According to GW (G0W0@r2SCAN), skippenite (Bi<sub>2</sub>TeSe<sub>2</sub>) has a calculated minimum direct energy gap of 1.16 eV, a Z factor at the valence band edge of 0.75, a quasi-particle pole strength at the conduction band bottom of 0.78, a calculated electronic band gap E<sub>g</sub> with SOC included of 0.23 eV and a calculated direct gap E<sub>g</sub>,dir with spin-orbit coupling included of 0.23 eV. Measurements on Bi2TeSe2 (alloy, R-3m) find a band gap of 0.25 eV (ARPES at 10-80 K).

At the HSE06 hybrid DFT level, K<sub>2</sub>TlPdF<sub>6</sub> (space group C2/m, no. 12) shows a calculated minimum direct energy gap of 2.27 eV.

At the r2SCAN+rVV10 level, CdSbS<sub>2</sub>Br (space group C2/m, no. 12) shows a calculated minimum direct energy gap of 1.91 eV and a calculated electronic band gap E<sub>g</sub> with SOC included of 1.83 eV.

According to HSE06+D3, Hg<sub>2</sub>Ru<sub>2</sub>O<sub>7</sub> pyrochlore has a calculated minimum direct energy gap of 1.21 eV, a crystal density of 9.14 g/cm^3 and an E<sub>hull</sub> (compound itself excluded from the hull) of 4 meV/atom.

At the HSE06 hybrid DFT level, K<sub>8</sub>SnSb<sub>4</sub> (space group Fd-3m, no. 227) shows a calculated minimum direct energy gap of 0.85 eV and a calculated electronic band gap E<sub>g</sub> with SOC included of 0.66 eV.

According to HSE06 hybrid DFT, K<sub>3</sub>Na<sub>3</sub>ScBr<sub>8</sub> (space group R-3m, no. 166) has a calculated minimum direct energy gap of 1.67 eV.

According to r2SCAN+U, Li<sub>3</sub>Cr<sub>3</sub>GeO<sub>8</sub> (space group R-3m, no. 166) has a calculated minimum direct energy gap of 3.49 eV.

At the r2SCAN+rVV10 level, C<sub>2</sub>H<sub>4</sub>ClF<sub>6</sub>OSb (space group P2<sub>1</sub>/c, no. 14) shows a calculated minimum direct energy gap of 4.83 eV and a calculated electronic band gap E<sub>g</sub> with SOC included of 4.83 eV.

According to HSE06 hybrid DFT, Ag<sub>3</sub>Cd<sub>5</sub>Ga<sub>9</sub>Te<sub>20</sub> (space group R3, no. 146) has a calculated minimum direct energy gap of 1.41 eV.

At the HSE06 hybrid DFT level, TlCuMnCl<sub>6</sub> (space group C2, no. 5) shows a calculated minimum direct energy gap of 1.36 eV and a calculated electronic band gap E<sub>g</sub> with SOC included of 1.23 eV.

According to HSE06 hybrid DFT, Nd<sub>3</sub>ScO<sub>6</sub> (space group R-3, no. 148) (remark: 4f levels left out) has a calculated minimum direct energy gap of 5.88 eV.

According to HSE06 hybrid DFT, US4I (space group P-1) has a calculated minimum direct energy gap of 0.16 eV.

At the r2SCAN meta-GGA level, SrMg<sub>3</sub>(CO<sub>3</sub>)<sub>4</sub> (space group R32, no. 155) shows a calculated minimum direct energy gap of 5.65 eV.

At the HSE06 hybrid DFT level, Y<sub>2</sub>Zr<sub>5</sub>O<sub>13</sub> (space group P1, no. 1) (non-spin-polarized) shows a calculated minimum direct energy gap of 5.67 eV and a crystal density of 5.83 g/cm^3.

According to PBE0, Ni3V2O8 (space group Cmce) has a calculated minimum direct energy gap of 4.93 eV. When it is measured, the band gap is 2.29 eV (Kagome staircase, single crystal, 300 K, optical absorption).

According to HSE06 hybrid DFT, ScInSb<sub>2</sub>B<sub>3</sub>N<sub>3</sub>Te<sub>6</sub> (space group P3, no. 143) has a calculated minimum direct energy gap of 0.68 eV.